Q: What does r2SCAN give for Y2RuPt in P4/mmm?
A: The formation energy is -0.8 eV per atom.

Task: estimate the r²SCAN+D3(BJ) result for B7 N1 P6 in I-4m2, #119.
Answer: hole mass (harmonic mean over directions) 0.303 m_e

Task: estimate the HISS result for Au1 Ca2 in Cmce, #64 (uniaxial strain ∥ [100]: +1%).
Answer: volume 35 Å³ per atom

Q: What does SevenNet-0 (machine-learned potential) give for chalcopyrite zinc silicon nitride?
A: The elastic constant C44 is 152.4 GPa, the Poisson's ratio (Hill average) is 0.279, the longitudinal speed of sound in a polycrystal is 8.326 km/s, the transverse speed of sound in a polycrystal is 4.612 km/s and the elastic Debye temperature is 697.7 K.

Q: What does BLYP give for rock-salt cesium fluoride?
A: The static dielectric constant is 11.
When it is measured, the static permittivity is 8.08 (293 K).

Q: What does HSE06 give for Sr2Pd4ZnGe3 in P-4m2?
A: The volume is 20 Å³ per atom.

Task: estimate the HSE06 result for B1 O4 V1 in C222_1, #20.
Answer: formation energy -2.4 eV per atom

Task: estimate the r²SCAN+rVV10 result for K2PaBr6 in P21/c.
Answer: distance to the next valence band of its spin 0.00 eV and distance to the valence top of the other spin 2.47 eV

Q: What does r2SCAN give for La2 Mn1 Ni3 Sb4 in P-4m2, #115?
A: The electrons per atom (filled shells, Ni 3d) is 9.0, the band centre from the Fermi level (filled shells, Ni 3d) is -1.96 eV, the electrons per atom (filled shells, Sb 5s) is 1.6, the band centre from the Fermi level (filled shells, Sb 5s) is -10.17 eV, the electrons per atom (filled shells, Sb 5p) is 3.6 and the band centre from the Fermi level (filled shells, Sb 5p) is -3.80 eV.

Q: What does MS1 give for C4 Ge2 Si5 Zr1 in P3m1, #156?
A: The formation energy is 0.2 eV per atom.

Q: What does HSE06+SOC give for hole carriers in Ba1 Cu2 F2 Se2 Sr1 in P4mm, #99?
A: The Seebeck coefficient at 900 K (doping 1e+18 per cm³) is 700 μV/K, the Seebeck coefficient at 900 K (doping 1e+19 per cm³) is 502 μV/K, the Seebeck coefficient at 900 K (doping 1e+20 per cm³) is 307 μV/K and the Seebeck coefficient at 900 K (doping 1e+21 per cm³) is 130 μV/K.

Q: What does r²SCAN+rVV10 with HSE06 band edges give for rock-salt MgO(100) with a tetragonal Cu2HgGeS4(110) overlayer?
A: The valence offset (film less substrate) is 1.09 eV and the conduction offset (film less substrate) is -4.52 eV.

Q: What does LDA give for Ge1 Si1 in P3m1, #156 (under an applied pressure of 3 GPa)?
A: The volume is 20 Å³ per atom.

Q: What does r2SCAN give for Ga2 Mg2 N4 Sr1 in Cm, #8?
A: The electronic permittivity is 5.47, the ionic permittivity is 10.4, the refractive index is 2.34, the birefringence is 0.046, the reflectance below the gap is 0.161 and the electronic polarisability is 16.5 Å³ per formula unit.

Task: estimate the r2SCAN result for In4N3P in Cm.
Answer: volume 18 Å³ per atom

Q: What does r2SCAN give for C1 Co2 Ge1 Sc1 in Cmcm, #63?
A: The interband ε2 (0.5 eV) is 32, the interband ε2 (0.75 eV) is 25, the interband ε2 (1 eV) is 31, the interband ε2 (1.25 eV) is 26, the interband ε2 (1.5 eV) is 22 and the interband ε2 (2 eV) is 18.

Task: estimate the r2SCAN result for BaTiN2 in P4/nmm.
Answer: density 5.54 g/cm³, energy above competing phases -117 meV/atom and cohesive energy 5.59 eV/atom

Task: estimate the r²SCAN+U and HSE06 result for barium monoferrite in Cmc2_1, #36.
Answer: highest polar longitudinal frequency 800 cm-1

Task: estimate the PBEsol+DMFT result for Ti5Si in Cmmm.
Answer: largest lasting moment of a d shell in the paramagnet 0.215 μB, largest instantaneous moment of a d shell 1.677 μB and mass enhancement of the quasiparticles 1.232

Task: estimate the r²SCAN+rVV10 with HSE06 band edges result for monoclinic TaSe3(001) deposited on cubic InP(110) (remark: this method failed a lab check: a barrier's change between two metals on one substrate).
Answer: electron barrier 0.25 eV and hole barrier 1.13 eV

Q: What does Meep, on r²SCAN+rVV10 give for Ba1 Bi1 In2 in Cmcm, #63?
A: The wire-grid extinction ratio at 193 nm is 5.5 dB and the wire-grid transmittance at 193 nm is 25 %.

Task: estimate the r²SCAN+U result for Fe3 Mn2 O24 P6 Sn1 in P1, #1.
Answer: log moment slope with log volume 0.17 and hydrostatic bulk modulus 128 GPa

Task: estimate the r²SCAN+rVV10 result for rhombohedral CdCN2(11-20)/fluorite CaF2(110).
Answer: work of separation 0.548 J/m², shortest distance across 2.24 Å and interface dipole 0.931 eV

Q: What does r2SCAN give for SrMgZn2 in P63/mmc?
A: The wavelength (dip in reflectance) is 520 nm and the reflectance (dip in reflectance) is 47 %.

Q: What does r2SCAN give for Ge1 Rh3 in I4/mcm, #140?
A: The unscreened plasma energy of free electrons is 2.93 eV, the lowest plasmon is 17.17 eV, the plasmonic quality −ε1/ε2 at 633 nm is 0.13, the sunlight absorbed by an opaque piece is 35 %, the daylight through a 10 nm film is 13 % and the width of hyperbolic range is 0.00 eV.

Q: What does r²SCAN+rVV10 give for C30H22N2S6 in P-1, #2?
A: The distance to the next valence band is 0.71 eV.

Task: estimate the HSE06 result for the (11-20) surface of C2H5CuINS in P31c (ending in H over 2 H, from the bulk band edges).
Answer: surface ionization energy 4.7 eV

Q: What does PBEsol give for Bi4 Li1 O14 Sb3 in C2/c, #15?
A: The static dielectric constant is 30.

Task: estimate the r²SCAN+rVV10 with HSE06 band edges result for Cl on Se's site in BiAl2Se4 in P4/nnc (in the growth that favours it most).
Answer: formation energy with Fermi level at valence band top (charge +1) -0.80 eV, formation energy with Fermi level at valence band top (charge 0) 1.29 eV and formation energy with Fermi level at valence band top (charge -1) 3.55 eV

Task: estimate the r²SCAN+rVV10 result for cubic Fe(111)/hexagonal MoTe2(0001).
Answer: shortest distance across 2.47 Å and interface dipole -0.42 eV

Q: What does HSE06 give for V(N) in glassy AlN (remark: this method missed its lab check in oxides; a learned potential made the glass; often inside a band)?
A: The standard deviation over sites of the vertical level above valence band (charge +2 to +3) is 0.47 eV and the standard deviation over sites of the vertical level above valence band (charge +1 to +2) is 0.50 eV.

Q: What does r2SCAN give for the AlGaAs2(001)–NiP3 interface?
A: The interface energy is 0.82 J/m².